- Li-doped ZnO (10^16.65 cm⁻³) grown at 1300 °C with an anion share of 1: r2SCAN (remark: an upper limit) common logarithm of the compensating charge per cubic centimetre 12
- URhSb (F-43m): DFT-r2SCAN mass per unit volume 10.85 g/cm3, cohesive energy E_c 5.26 eV/atom
- rock-salt CsF: GW (G0W0 from PBE) calculated lowest direct band-gap energy E_dir 8.557 eV
- ordered Ta0.5Nb0.5N (#187): DFT-r2SCAN mass per unit volume 11.58 g/cm3, ΔE vs. competing phases 8 meV atom⁻¹, cohesive energy E_c 7.33 eV/atom, total DOS at the Fermi energy 0.04 per eV per atom
- Ni3SeSi (#11), compare: mixture: DFT-PBEsol V_0 (PBEsol) 13.18 A^3/atom, E_f (PBEsol) -0.462 eV/atom, maximum atomic moment m_max at the PBEsol level 0.00 Bohr magnetons
- Sr (Fm-3m): DFT-r2SCAN volume 56.8 A^3/atom [experimental value: volume 56.32 Å³/atom (diffraction)]
- O2Tc (#60): DFT-r2SCAN mass per unit volume 7.00 g/cm3, ΔE vs. competing phases -235 meV atom⁻¹, cohesive energy E_c 5.65 eV/atom [experimental value: O2Tc (P21/c): density 6.9 g/cm³]
- Ga2TeSe (P3m1), neutral Ga interstitial, 48-atom cell: PBE+D3(BJ) maximum host-atom displacement Δr_max 0.229 angstrom
- wurtzite BP (#186): DFT-PBE electron effective mass m* 0.35 m0 [experimental value: BP (zincblende, F-43m): electron mass 0.67 m_e (300 K)]
- C2HfSi (#115), -0.75% biaxial strain in the (001) plane: PW91 energy difference ΔE with respect to the unstrained lattice 1.294 meV atom⁻¹, ⟨σ_∥⟩ (tension positive) -2.070 GPa
- BaCsGaTe3(110) surface (#63): r2SCAN+rVV10 E_surf 0.29 J/m^2
- Sb3Th4 (#220): r2SCAN+rVV10 max. atomic moment 0.23 Bohr magnetons, magnetization 0.10 T, Fermi-level spin polarization magnitude 33 %, E(lowest non-FM order) − E(FM) 10 meV per magnetic atom
- Ba2CaO6W (#87): DFT-r2SCAN mass per unit volume 6.66 g/cm3, ΔE vs. competing phases -69 meV atom⁻¹, cohesive energy E_c 6.19 eV/atom
- cubic SrF2 (Fm-3m), (111) surface, 16.6 Å film: DFT-r2SCAN calculated lowest direct band-gap energy E_dir 7.321 eV
- NaOs2P2 (#139): DFT-r2SCAN r2SCAN plasma frequency 4.07 eV, r2SCAN square-wire resistivity ρ (w = 8 nm, T = 300 K) 45.4 micro-ohm cm, Ziman resistivity ρ_e-ph at T = 77 K 6.19 micro-ohm cm, r2SCAN phonon-limited TCR at room temperature 0.37 % per K, r2SCAN Drude scattering time τ at room temperature 7.7 fs, resistivity anisotropy ρ_max/ρ_min (r2SCAN) 2.14
- CoCsH5Rb (#11): DFT-PBEsol volume 16.7 A^3/atom